## KB2F7 (R-3m)
PBE0 results
volume per atom: 22.0 Å3/atom

## Cu(AsF6)F (Imma)
r2SCAN results
volume per atom: 14.0 Å3/atom

## monoclinic MgAu(CN)$_{3}$ (P2$_{1}$/m)
r2SCAN results
volume per atom: 16.4 Å3/atom

## YZn5 (P6/mmm)
PBEsol results
volume per atom: 16.2 Å3/atom
experiment: volume 17.00 Å³/atom (diffraction)